PtTe2 on Mo0.75W0.25S2 by r2SCAN+rVV10 → Eb 16.0 meV/Å², d_int 3.57 Å, interlayer dipole step -0.108 eV
IrTaO4 (I41md) by r²SCAN → in-plane (ab) electron effective mass 3.0 m_e, electron effective mass me* along the c direction 1.5 m_e
paracelsian-type Ga₂SrSi₂O₈, Ga on the Sr site by HSE → E(+/0) - E_VBM 2.77 eV, E_CBM - E(+/0) 3.20 eV, E(0/−) - E_VBM 3.12 eV, E_CBM - E(0/−) 2.85 eV
GaRh₄Mn₂Ge (R3̄m) by r²SCAN → ρλ product along the least favorable axis 24.2 ×10⁻¹⁶ Ω m², current spin polarization 60 %
Ga₂NiSe₄ (P3̄m1), temperature: 300 K by r2SCAN+rVV10 → phonon frequency below which 50% of the heat is carried for a grain size of 100 nm 70 cm⁻¹, phonon frequency below which 90% of the heat is carried for a grain size of 100 nm 117 cm⁻¹
NiLiRb₅Si₂O₈ (C2/c), temperature: 300 K by r2SCAN+U → single-grain lattice thermal conductivity κl (a axis, 100 nm grain) 1.0 W/(m·K), κL along b in a single 100 nm grain 0.52 W/(m·K), lattice thermal conductivity along the c axis within a single 100 nm grain 0.77 W/(m·K)
Ga₄MnMgSe₈ (P4̄) by r2SCAN+rVV10 and HSE06 → maximum longitudinal piezoelectric modulus e 0.14 C/m2, effective d33 along the optimum direction 2.3 pC/N, max. piezo charge constant d (shear mode) 6.3 pC/N, magnitude of the hydrostatic piezoelectric coefficient dh 0.0 pC/N, maximum longitudinal piezoelectric voltage coefficient 29.4 mV m/N, maximum k_t² 0.3 %
Al₂Fe₂YB (P4/mmm) by r²SCAN → nearest-neighbour bond length d(Fe–B) 2.00 Å, nearest-neighbour bond length d(Fe–Al) 2.46 Å, nearest-neighbour bond length d(Y–B) 2.75 Å
cuprite (Cu₂O) by HSE (remark: without LO-TO splitting) → ω_max(Γ) 627 cm⁻¹ [experimental value: highest zone-centre phonon 605 cm⁻¹ (cuprite, single crystal, infrared reflectance with Kramers-Kronig transformation)]
Ba₂LiAsO (P2₁/m) by r2SCAN+rVV10 shifted to the HSE06 gap → nb(589 nm) 2.51, refractive index (589 nm, nearly ⊥ bc plane) 2.78, RI at 589 nm (8° from the c axis) 2.97
Sn₄Au₂Pd₂Sr₃ (Immm) by r²SCAN → E_f -0.8 eV/atom
Sc5Ru4Ga (P4/mmm) by r2SCAN+rVV10 → average volume per atom 17 Å³/atom